DFT results

According to GGA-PBEsol, Na2ScRuO6 (space group P4/mmm) (ordering with P4/mmm symmetry, 67% of pairs unlike) (remark: doubtful) has a volume per atom of 12 Å^3/atom.
At the r2SCAN meta-GGA level, HfRuPtAl (space group I-4m2) shows a volume per atom of 16 Å^3/atom.
According to GGA-PBEsol, HfTeH2 (space group R3m) has a volume per atom of 13 Å^3/atom.
At the GGA-PBEsol level, pyrite-type PdAs2 shows a volume per atom of 18 Å^3/atom. When it is measured, the volume is 17.87 Å³/atom (diffraction).
According to r2SCAN+rVV10, MnHg3Se4 (space group P-43m) (-0.5% biaxial strain in the (111) plane) has a volume per atom of 28 Å^3/atom.
At the r2SCAN+U+rVV10 level, MnAu2Cl8 (space group C2/c) shows a volume per atom of 25 Å^3/atom.
According to DFT-LDA, Cs2RbAg3As2 (space group R-3m) has a volume per atom of 30 Å^3/atom.
At the DFT-LDA level, TiSeTe (space group P63mc) shows a volume per atom of 24 Å^3/atom.
At the r2SCAN+rVV10 level, ordered Rb0.5K0.5SnAs (space group P3m1) shows a volume per atom of 32 Å^3/atom.
According to r2SCAN+U, TbFeO3 (space group Pnma) has a volume per atom of 11 Å^3/atom. Experiment gives TbFeO3 (Pnma) a volume of 11.39 Å³/atom (diffraction).
At the r2SCAN meta-GGA level, zincblende BeSe (space group F-43m) (-0.8% (110) biaxial strain) shows a volume per atom of 17 Å^3/atom.
According to r2SCAN meta-GGA, Na2SiSe3 (space group Cmc21) has a volume per atom of 28 Å^3/atom.
At the r2SCAN+rVV10 level, SnTe2 (space group Pbca) shows a volume per atom of 36 Å^3/atom.
At the r2SCAN meta-GGA level, Pt2CoNiCu2Al4 (space group Cm) shows a volume per atom of 14 Å^3/atom.
At the r2SCAN+SOC level, MgAg2SiSe4 (space group I-42m) (-1.5% uniaxial strain along [001]) shows a volume per atom of 25 Å^3/atom.
At the r2SCAN meta-GGA level, ZrNiPtZn (space group I-4m2) shows a volume per atom of 15 Å^3/atom.